Mn7F18 (P-1, triclinic) was studied in r2SCAN+U, where its bulk elastic modulus equals 27 GPa. Fe4AlSi3 (P4/mmm, tetragonal) was studied in r2SCAN, where its bulk elastic modulus equals 260 GPa. BaSrZnMoO6 (F-43m, cubic) was studied in LDA, where its bulk elastic modulus equals 161 GPa. Within r2SCAN+rVV10, V2S (P4/nmm, tetragonal) is found to have a bulk elastic modulus of 80 GPa. SrCd2O3 (Immm, orthorhombic) was studied in r2SCAN, where its bulk elastic modulus equals 123 GPa. Within r2SCAN+U, NaV(HPO4)2 (C2/c, monoclinic) is found to have a bulk elastic modulus of 66 GPa. Within r2SCAN, ZrV4S8 (P63/mmc, hexagonal) is found to have a bulk elastic modulus of 68 GPa. AlB2-type scandium diboride was studied in r2SCAN, where its bulk elastic modulus equals 196 GPa. As measured, it has a bulk modulus of 196 GPa (powder, high-pressure X-ray diffraction). Within r2SCAN, FeRh2Cu (P4/mmm) is found to have a bulk elastic modulus of 210 GPa. Sr2IrCu (R3m, rhombohedral) was studied in r2SCAN+rVV10, where its bulk elastic modulus equals 32 GPa. Within PET-OMat-S (machine-learned potential), Cd2MgZn5Te8 (Cm, monoclinic) is found to have a bulk elastic modulus of 39 GPa. TlIBr (Pnna, orthorhombic) was studied in r2SCAN+rVV10, where its bulk elastic modulus equals 15 GPa. manganese(II) sulfite (MnSO3) (R-3, rhombohedral) was studied in r2SCAN+U, where its bulk elastic modulus equals 68 GPa. Ca2AgGa (Amm2) was studied in r2SCAN, where its bulk elastic modulus equals 38 GPa. Within r2SCAN+U, V2SiO4 (Imma, orthorhombic) is found to have a bulk elastic modulus of 185 GPa. pyrite-type magnesium ditelluride was studied in r2SCAN+rVV10, where its bulk elastic modulus equals 44 GPa.